First-principles data

Formula; Symmetry; System; Method; Remark; Result; measured
SrRhPdBi2; P21/m; -; r²SCAN+rVV10; -; total DOS at the Fermi energy calculated with SOC 0.47 per eV per atom; -
cubic Dy2RhAg; Fm-3m, no. 225; -; DFT (r2SCAN); -; E_f -0.6 eV/atom; -
orthorhombic InSbS3; Pnma, no. 62; (101) face, Sb termination above S and S, from the bulk band edges; hybrid DFT (HSE06); -; valence band maximum below the vacuum level 5.3 eV; -
orthorhombic Gd4Mo4O11; Pbam, no. 55; -; DFT (r2SCAN); -; "phonon mean free path at which the normalized cumulative κL reaches 0.5 (BTE with r2SCAN, T = 300 K) 66.2 nm; four-phonon scattering fraction for heat-carrying modes at 300 K from the Boltzmann transport equation with r2SCAN 4.1 %"; -
tetragonal PaMn2Si2C; P4/mmm, no. 123; -; DFT (r2SCAN); -; "reflectance at 450 nm 42 %; reflectance at 550 nm 43 %; reflectance at 633 nm 49 %; reflectance at 650 nm 50 %"; -
monoclinic V3Sb2; C2/m, no. 12; -; DFT (r2SCAN); -; spin contribution to the total magnetic moment with SOC 1.95 μB per formula unit; -
GaNbO4; C2/m; W on Nb's site; r²SCAN with HSE06 band edges; further charges may be stable; "number of unpaired electrons in the +1 charge state 0.00; number of unpaired electrons in the 0 charge state 1"; -
trigonal In3SeF7; P3m1, no. 156; isolated sheet, number of layers: 1; PET-MAD-S 1.6+D3(BJ) (machine-learned potential); -; energy of cleavage 0.1 J/m^2; -
B5AlP5As; P3m1; -; vdW-DF-cx; -; density of states within about 0.4 eV of the Fermi energy 0.101 states/eV per atom; -
F-43m CdTe(100) on Pmn21 Cu2HgSiS4(110); -; -; r²SCAN+rVV10; -; "work of separation per unit area 0.35 J/m^2; closest atomic contact across the interface 2.67 Å; dipole-induced potential shift at the interface -0.19 eV"; -
orthorhombic CaZn2Ga3; Immm, no. 71; -; DFT (r2SCAN); -; "bare Drude plasma energy 5.41 eV; smallest eigenvalue of the unscreened plasma frequency tensor 3.94 eV; lowest plasmon frequency 13.21 eV; quasi-static Q_LSPR (−ε1/ε2) at 633 nm 0.57; absorptance averaged over the solar spectrum in the opaque limit 27 %; visible transmittance T_vis at a film thickness of 10 nm 15 %"; -
CdHg2ZnS4; Cm; -1.5% uniaxial strain along [100]; HISS+SOC; without LO-TO splitting; ω_max(Γ) 329 cm⁻¹; -
orthorhombic ZnNiVO4; C222_1, no. 20; -; r²SCAN+U; -; "ratio of bulk to shear moduli (K/G) 2.78; longitudinal wave velocity 7.08 km/s; transverse acoustic velocity 3.49 km/s; average acoustic velocity 3.92 km/s; TD 535 K; minimum lattice thermal conductivity 1.6 W/m-K"; -
tetragonal Zr4CdGa; I422, no. 97; uniaxial strain ε = -2% along [110]; MACE-MPA-0 (machine-learned potential); -; frequency of the lowest Γ-point optical mode (negative values denote imaginary frequencies) 50.80 cm⁻¹; -
MgBeTe2; I-42d; -; r²SCAN+rVV10; -; E_f -0.7 eV/atom; -
rutile SnO2; -; N-Nb pair (NO–NbSn); hybrid DFT (HSE06); -; "total magnetic moment in charge state +1 1 μ_B; total magnetic moment in charge state 0 0 μ_B"; -
3C-SiC; -; Ca-for-Si substitution (CaSi); DD-RSH-CAM; -; "(−1/−2) level relative to the valence band maximum 2.00 eV; (−1/−2) level's depth below the conduction band minimum 0.46 eV"; -
tetragonal GeO2(100) with a trigonal Ag2F(10-10) overlayer; -; -; r²SCAN+rVV10; this method failed a lab check: work of separation; work of separation per unit area 0.927 J/m^2; -
hexagonal KHgSb; P6_3/mmc, no. 194; -; hybrid DFT (HSE06); -; calculated energy gap 0.0 eV; band gap 0.2 eV (roughly, an indirect gap, at 10 K, by angle-resolved photoemission, on a single crystal)
orthorhombic AgCdGaTe3; C222_1, no. 20; temperature: 300; Boltzmann equation in r²SCAN; -; "mean κ_lat at T = 300 K obtained by solving the phonon Boltzmann equation with r2SCAN force constants 1.79 W/m-K; smallest eigenvalue of the κL tensor at 300 K (r2SCAN-BTE) 1.55 W/m-K; κL anisotropy (max/min) at 300 K from the r²SCAN phonon BTE 1.30; mean phonon Γ/ω (r2SCAN, 300 K) 3.1 %; off-diagonal share of κ_lat at 300 K with the r2SCAN meta-GGA 5.74 %"; -
trigonal HfCrAs2; P-3m1, no. 164; -; DFT (r2SCAN); -; "magnitude of the Cr quadrupole coupling constant 5.57 MHz; highest NQR transition frequency for Cr 2.79 MHz; electric field gradient Vzz at As 1.36 ×10²¹ V/m²; As-site field-gradient asymmetry parameter 0.00; magnitude of the As quadrupole coupling constant 10.2 MHz; highest NQR transition frequency for As 5.10 MHz"; -
CrW3O12; P1; -; DFT (r2SCAN); -; "DOS effective mass md* of the conduction band 9.5 mₑ; effective conduction band density of states (300 K) 7.4e+20 cm^-3; CB1–CB2 separation 0.01 eV; hole effective mass mp* 3.2 mₑ; mdh* 4.7 mₑ; effective density of states for holes at T = 300 K 2.5e+20 cm^-3"; -
tetragonal Fe8N; I4/mmm, no. 139; (001) face, a half-occupied layer of Fe termination above Fe; DFT (r2SCAN); -; Δz of surface Fe (positive away from the slab center) -0.27 Å; -
rhombohedral KBO2; R-3c, no. 167; positive charge carriers (holes); r²SCAN + SOC; -; "S (900 K, doping 1e+18 cm⁻³) 781 μV/K; S (900 K, doping 1e+19 cm⁻³) 582 μV/K; S (900 K, doping 1e+20 cm⁻³) 384 μV/K; S (900 K, doping 1e+21 cm⁻³) 186 μV/K"; -